Simulation summary

Cu2(PO4)F (space group C2/c) was studied in hybrid DFT (HSE06), where its calculated least direct gap equals 3.97 eV.
Within hybrid DFT (HSE06), Ra2TeS (space group R-3m) is found to have a calculated least direct gap of 2.82 eV, a calculated band gap with spin-orbit coupling of 2.32 eV and a calculated least direct gap with spin-orbit coupling of 2.58 eV.
Within hybrid DFT (HSE06), the tin sulfide SnS2 (space group I-42d) is found to have a calculated least direct gap of 2.79 eV, a calculated band gap with spin-orbit coupling of 2.78 eV and a calculated least direct gap with spin-orbit coupling of 2.78 eV. In experiments on SnS2 (CdI2 type, P-3m1), the smallest direct gap is 2.88 eV (single crystal, forbidden direct transitions, optical absorption). In experiments on SnS2 (hexagonal, P-3m1), the band gap is 2.3 eV.
Within hybrid DFT (HSE06), stannite Cu2HgGeTe4 (space group I-42m) is found to have a calculated least direct gap of 0.42 eV, a calculated band gap with spin-orbit coupling of 0.13 eV and a calculated least direct gap with spin-orbit coupling of 0.17 eV.
Within GW (G0W0@r²SCAN), the bismuth indium selenide Bi3InSe6 (space group R3m) is found to have a calculated least direct gap of 1.05 eV, a quasiparticle weight at valence top of 0.76, a quasiparticle weight at conduction bottom of 0.79, a calculated band gap with spin-orbit coupling of 0.44 eV and a calculated least direct gap with spin-orbit coupling of 0.44 eV. Experimentally, Bi1.5In0.5Se3 (alloy, R-3m) has a band gap of 0.6 eV (film, optical).
Within hybrid DFT (HSE06), HgCd(SCN)4 (space group I-4) is found to have a calculated least direct gap of 3.73 eV, a calculated band gap with spin-orbit coupling of 3.60 eV and a calculated least direct gap with spin-orbit coupling of 3.73 eV. Experiment gives it a band gap of 3.27 eV.
Ruddlesden–Popper Sr3Ti2O7 (space group I4/mmm) was studied in r²SCAN0, where its calculated least direct gap equals 4.85 eV.
Within hybrid DFT (HSE06), Ruddlesden-Popper Ca4Ti3O10 is found to have a calculated least direct gap of 4.04 eV and a calculated band gap with spin-orbit coupling of 4.03 eV.
Within hybrid DFT (HSE06), Tl2CrU2S6 (space group C2/m) is found to have a calculated least direct gap of 0.56 eV.
Rb3I2Cl (space group P-3m1) was studied in hybrid DFT (HSE06), where its calculated least direct gap equals 4.90 eV, its calculated band gap with spin-orbit coupling equals 4.56 eV and its calculated least direct gap with spin-orbit coupling equals 4.56 eV.
Within hybrid DFT (HSE06), the lanthanum yttrium oxide La3YO6 (space group R-3) is found to have a calculated least direct gap of 5.40 eV, a calculated band gap with spin-orbit coupling of 5.37 eV, a density of 5.75 g/cm³ and an energy above competing phases of 1 meV/atom.
Within hybrid DFT (HSE06), the rubidium tin fluoride Rb3SnF7 (space group Cm) is found to have a calculated least direct gap of 6.62 eV, a calculated band gap with spin-orbit coupling of 6.51 eV and a calculated least direct gap with spin-orbit coupling of 6.62 eV.